r2SCAN predicts that Mn$_{5}$Fe intermetallic (space group Cmmm) (remark: doubtful: two programs disagree under PBEsol) has a unit-cell edge length a of 3.887 Å and a b-axis length of 11.74 Å.
r2SCAN+D3 gives chalcopyrite CdSnP$_{2}$ a unit-cell edge length a of 5.904 Å and a lattice parameter c of 11.537 Å. Experiment gives it a = 5.9, c = 11.52 Å.
PBEsol gives the iron boride Fe$_{3}$B (space group Pnma) (+1% axial strain in the [001] direction) a unit-cell edge length a of 5.228 Å, a b-axis length of 6.502 Å, a lattice parameter c of 4.363 Å, a D$_{calc}$ of 7.987 g/cc, a mean nearest-neighbour distance of 2.045 Å and a shortest center-to-vertex distance in the B coordination polyhedron of 2.030 Å. Experiment gives Fe3B (Pnma) a = 5.43, b = 6.66, c = 4.45 Å (polycrystal, X-ray and electron diffraction, on the paper's own axes). Experiment gives unstrained Fe3B (tetragonal, I-4) a density of 7.3 g/cm³.
BLYP predicts that terbium iron garnet (Tb$_{3}$Fe$_{5}$O$_{12}$) has a unit-cell edge length a of 12.585 Å. Experiment gives it a = 12.45 Å (garnet).
r2SCAN predicts that the Pt$_{Co}$ defect in Nb$_{2}$Fe$_{3}$Co intermetallic (space group R$\bar{3}$m) (1 of 4 replaced) has a unit-cell edge length a of 4.896 Å, a lattice parameter c of 12.02 Å, an average distance from the impurity site to the 6 nearest atoms of 2.528 Å and a relative change in volume per atom of 1.727 %.
r2SCAN gives NbW$_{5}$Mo intermetallic (space group Fmm2) (under biaxial strain of +0.75% in the (001) plane) a unit-cell edge length a of 3.202 Å, a b-axis length of 4.532 Å, a lattice parameter c of 31.36 Å, a D$_{calc}$ of 16.17 g/cc, a mean nearest-neighbour distance of 2.734 Å and a shortest center-to-vertex distance in the W coordination polyhedron of 2.724 Å.
r2SCAN predicts that CoNiCuSn2 (space group P3m1) (+2% biaxial strain in the (11-20) plane) has a unit-cell edge length a of 4.221 Å, a lattice parameter c of 5.251 Å, a D$_{calc}$ of 8.746 g/cc, a mean nearest-neighbour distance of 2.533 Å, a shortest center-to-vertex distance in the Cu coordination polyhedron of 2.616 Å and a longest center-to-vertex distance in the Cu coordination polyhedron of 2.981 Å.
PBEsol gives ordered Co$_{3}$Al$_{0.5}$Ga$_{0.5}$ (space group P4/mmm) a unit-cell edge length a of 3.618 Å, a lattice parameter c of 6.686 Å, a D$_{calc}$ of 8.543 g/cc, a mean nearest-neighbour distance of 2.463 Å, a shortest center-to-vertex distance in the Ga coordination polyhedron of 2.463 Å and a longest center-to-vertex distance in the Ga coordination polyhedron of 2.558 Å.
r2SCAN predicts that Mn$_{3}$Fe$_{2}$Co$_{2}$ intermetallic (space group Fmmm) (+1.6% axial strain in the [001] direction) has a unit-cell edge length a of 2.952 Å, a b-axis length of 4.191 Å, a lattice parameter c of 29.18 Å, a D$_{calc}$ of 7.256 g/cc, a mean nearest-neighbour distance of 2.473 Å and a shortest center-to-vertex distance in the Co coordination polyhedron of 2.426 Å.
r2SCAN predicts that the beryllium zinc telluride BeZnTe$_{2}$ (space group P3m1) (under biaxial strain of -2.25% in the (0001) plane) has a unit-cell edge length a of 4.056 Å, a lattice parameter c of 6.932 Å, a D$_{calc}$ of 5.542 g/cc, a mean nearest-neighbour distance of 2.487 Å, a shortest center-to-vertex distance in the Te coordination polyhedron of 2.451 Å and a longest center-to-vertex distance in the Te coordination polyhedron of 2.623 Å.
r2SCAN+D3(BJ) predicts that the Te$_{Se}$ defect in Sb$_{3}$Se$_{2}$ (space group R$\bar{3}$m) (1 of 14 replaced) has a unit-cell edge length a of 4.084 Å, a lattice parameter c of 29.08 Å, an average distance from the impurity site to the 3 nearest atoms of 3.064 Å and a relative change in volume per atom of 1.159 %.
r2SCAN gives BaMnRhP2 (space group I-4m2) a unit-cell edge length a of 3.938 Å, a lattice parameter c of 12.37 Å, a D$_{calc}$ of 6.184 g/cc and a mean nearest-neighbour distance of 2.501 Å.
r2SCAN predicts that VRu$_{2}$Zn intermetallic (space group Fm$\bar{3}$m) has a unit-cell edge length a of 5.962 Å, a D$_{calc}$ of 9.982 g/cc, a mean nearest-neighbour distance of 2.582 Å and a minimum interatomic distance of 2.582 Å.
r2SCAN predicts that the nickel ruthenium fluoride NiRuF$_{6}$ (space group P312) has a unit-cell edge length a of 4.816 Å, a lattice parameter c of 4.606 Å, a D$_{calc}$ of 4.914 g/cc, a mean nearest-neighbour distance of 1.942 Å, a shortest center-to-vertex distance in the Ru coordination polyhedron of 1.935 Å and a longest center-to-vertex distance in the Ru coordination polyhedron of 1.935 Å.
r2SCAN predicts that WPO$_{4}$F (space group C2/c) has a unit-cell edge length a of 7.009 Å, a b-axis length of 7.933 Å and a lattice parameter c of 7.450 Å.
r2SCAN gives ordered Hg$_{0.5}$Zn$_{0.5}$Se (space group Cm) (at a pressure of 1 GPa) a unit-cell edge length a of 13.76 Å, a b-axis length of 4.133 Å, a lattice parameter c of 7.253 Å, a D$_{calc}$ of 6.919 g/cc, a mean nearest-neighbour distance of 2.494 Å and a shortest center-to-vertex distance in the Hg coordination polyhedron of 2.647 Å.